First-principles data

MS-B86bl gives monoclinic SrCaSn<sub>2</sub>TeS<sub>3</sub> (Pm) a volume of 29.3 Å³ per atom. r2SCAN gives KAlTiO4 (P31c) an in-plane (ab) hole effective mass of 8.2 m₀ and a c-axis hole effective mass of 1.3 m₀. r2SCAN gives La2Ir3AuSb4 (P-4m2) a minimum Ir–Sb interatomic distance of 2.59 Å, a minimum Au–Sb interatomic distance of 2.72 Å and a minimum La–Ir interatomic distance of 3.47 Å. PBE0-1/3 gives Ba2InRh3O8 (R3m) a theoretical VBM–CBM gap of 4.57 eV. r2SCAN predicts that tetragonal Sr<sub>2</sub>RhCdN (P4/mmm) has a volume of 22.9 Å³ per atom. r2SCAN gives triclinic Li<sub>2</sub>Ca<sub>2</sub>P<sub>6</sub>O<sub>18</sub>·8H<sub>2</sub>O (P-1) a V<sub>zz</sub> at the Ca nucleus of -1.14 ×10²¹ V/m², an EFG asymmetry parameter η at the Ca site of 0.84, a Ca quadrupolar coupling magnitude of 1.13 MHz and a max. NQR freq. (Ca) of 0.223 MHz. r2SCAN predicts that Cu3Au-type MnNi<sub>3</sub> has a mean α<sub>L</sub> (100 K) of 6.0 ×10⁻⁶ K⁻¹, a mean α<sub>L</sub> (200 K) of 10.1 ×10⁻⁶ K⁻¹, a mean α<sub>L</sub> (300 K) of 11.3 ×10⁻⁶ K⁻¹, a mean α<sub>L</sub> (400 K) of 11.8 ×10⁻⁶ K⁻¹, a mean α<sub>L</sub> (500 K) of 12.0 ×10⁻⁶ K⁻¹ and a mean α<sub>L</sub> (700 K) of 12.3 ×10⁻⁶ K⁻¹. r²SCAN+rVV10 with HSE06 band edges predicts that a monoclinic Al<sub>2</sub>O<sub>3</sub>(100)/monoclinic Ga<sub>2</sub>O<sub>3</sub>(100) stack has a valence band lineup (film measured from the substrate) of 0.48 eV and a conduction band lineup (film measured from the substrate) of 2.95 eV. Experiment gives the interface of Al2O3 with Ga2O3 a valence band offset of 0.7 eV (Ga2O3's edge is the higher, Al2O3 by ALD, XPS Kraut method). Experiment gives the interface of Ga2O3 with Al2O3 a conduction band offset of 1.65 eV (Al2O3's edge is the higher, film on (-201) Ga2O3, XPS). r²SCAN+rVV10 with HSE06 band edges gives the point defect Rb<sub>Cs</sub> in orthorhombic Cs<sub>2</sub>RbInP<sub>2</sub> (Ibam) (at the allowed chemical potentials that minimize its formation energy) a ΔH<sub>f</sub> (E<sub>F</sub> = E<sub>VBM</sub> + E<sub>g</sub>/2) of 0.05 eV. r²SCANh gives monoclinic HgZn<sub>31</sub>O<sub>16</sub>Se<sub>16</sub> (C2) a total magnetic moment per atom of 0.00 μB/atom. r2SCAN predicts that monoclinic Mn<sub>3</sub>As<sub>2</sub>(1 0 1) surface (C2/m) (outermost layer As, subsurface As and 2 Mn) has a surface energy σ of 1.04 J m⁻². r2SCAN predicts that the neutral point defect Y<sub>Hf</sub> in tetragonal YHfSb (P4/nmm) (24 atoms per supercell) has an average displacement of first-nearest-neighbor atoms away from the defect site of 0.066 Å and a maximum change in position of a host atom of 0.091 Å. MACE-MPA-0 (machine-learned potential) gives orthorhombic Ti<sub>2</sub>Ni<sub>3</sub> (Cmcm) an incompressibility of 128 GPa. WC gives tetragonal Ni<sub>2</sub>Ag<sub>2</sub>Zn (I4/mmm) a density of states N(E) averaged over approximately E<sub>F</sub> ± 0.2 eV of 0.398 states/eV per atom. r2SCAN gives tetragonal VFe<sub>5</sub>Al<sub>4</sub> (P4/mmm) a reflectance at 450 nm of 52 %, a reflectance at 550 nm of 53 %, a reflectance at 633 nm of 54 % and a reflectance at 650 nm of 54 %. r²SCAN + SOC gives negative charge carriers (e⁻) in Ruddlesden–Popper NaLaTiO<sub>4</sub> a S (900 K, doping 1e+18 cm⁻³) of -662 μV K⁻¹, a S (900 K, doping 1e+19 cm⁻³) of -464 μV K⁻¹, a S (900 K, doping 1e+20 cm⁻³) of -266 μV K⁻¹ and a S (900 K, doping 1e+21 cm⁻³) of -81 μV K⁻¹. HSE06 gives monoclinic Am<sub>2</sub>TaVO<sub>6</sub> (P2<sub>1</sub>/c) a theoretical VBM–CBM gap of 0.21 eV. SevenNet-l3i5+D3(BJ) (machine-learned potential) gives orthorhombic barium hexafluorostannate (Cmme) a ΔE<sub>f</sub> of -3.11 eV per atom. HSE06 predicts that AlB2-type chromium diboride (+2.25% biaxial strain in (11-20), no Poisson relaxation) has a total magnetic moment per atom of 0.79 μB/atom. PBEsol gives orthorhombic BaSe<sub>2</sub>Mo<sub>2</sub>O<sub>11</sub> (Cmc2<sub>1</sub>) (under biaxial strain of +0.75% in the (010) plane) a unit-cell parameter a of 16.02 Å, a lattice constant b of 7.833 Å, a unit-cell parameter c of 7.855 Å, a mass density of 4.470 g/cm3, a mean nearest-neighbour distance of 1.799 Å and a shortest Mo–X distance (X in the first shell) of 1.721 Å. In experiments on BaSe2Mo2O11 (Cmc21), a = 15.883, b = 7.887, c = 7.78 Å (single crystal, single-crystal diffraction, on the paper's own axes). r2SCAN predicts that rhombohedral Tl<sub>3</sub>CdNi<sub>4</sub>O<sub>14</sub> (R-3m) (remark: the magnetic order is undecided) has a site magnetic moment (max.) of 0.12 μ_B, a μ_0M_s of 0.05 T and a spin polarization ratio at the Fermi energy (absolute value) of 98 %. HSE06 predicts that Ca2ZnAlO3(PO4) (P21) has a theoretical VBM–CBM gap of 5.72 eV. HSE06 gives triclinic V<sub>4</sub>O<sub>5</sub>F<sub>7</sub> (P1) a theoretical VBM–CBM gap of 2.47 eV. HSE06 + SOC gives holes in monoclinic In<sub>4</sub>SiS<sub>4</sub> (Cc) a S (900 K, doping 1e+18 cm⁻³) of 634 μV K⁻¹, a S (900 K, doping 1e+19 cm⁻³) of 462 μV K⁻¹, a S (900 K, doping 1e+20 cm⁻³) of 266 μV K⁻¹ and a S (900 K, doping 1e+21 cm⁻³) of 89 μV K⁻¹. r²SCAN+rVV10 gives tetragonal BiMgSbO<sub>6</sub> (P4<sub>2</sub>nm) a total magnetic moment per atom of 0.00 μB/atom. HSE06 gives monoclinic calcium pyroborate (P2<sub>1</sub>/c) a theoretical minimum vertical gap between the valence and conduction bands of 6.61 eV and a theoretical E<sub>g</sub>^SOC of 6.61 eV. LDA predicts that trigonal Re<sub>3</sub>S<sub>3</sub>Se<sub>2</sub>Te (P3m1) (remark: doubtful: it includes the strain energy of another functional's geometry) has a ΔE<sub>f</sub> of -0.22 eV per atom. HSE06 predicts that YbAgRuSi2 (F222) has a density of states N(E) averaged over approximately E<sub>F</sub> ± 0.4 eV of 0.463 states/eV per atom and an excess enthalpy over a mechanical mixture of I4/mmm YbRu<sub>2</sub>Si<sub>2</sub> and I4/mmm YbAg<sub>2</sub>Si<sub>2</sub> of 158.4 meV per atom. r2SCAN gives rhombohedral GdY<sub>2</sub>Ni<sub>9</sub> (R-3m) a modulus of elasticity in shear of 60 GPa and a Young's modulus of elasticity of 158 GPa. r²SCAN shifted to the HSE06 gap predicts that monoclinic Sr<sub>3</sub>CdTa<sub>2</sub>O<sub>9</sub> (C2) has a static refractive index n(0) of 2.00, a high-frequency dielectric constant ε<sub>∞</sub> of 3.98, an index of refraction n for 589 nm light of 2.03, a zero-frequency electronic birefringence Δn(0) of 0.020, a birefringence at a wavelength of 589 nm of 0.020 and an Abbe no. of 36. r2SCAN gives tetragonal Ag<sub>2</sub>HgGeSe<sub>4</sub>(0 0 1) surface (I-42m) a surface energy σ of 0.22 J m⁻². r2SCAN predicts that trigonal Sc<sub>3</sub>Pd<sub>2</sub>Cu(10-10) surface (P-3m1) (d<sub>slab</sub> = 4.0 Å) has a work function of 3.13 eV.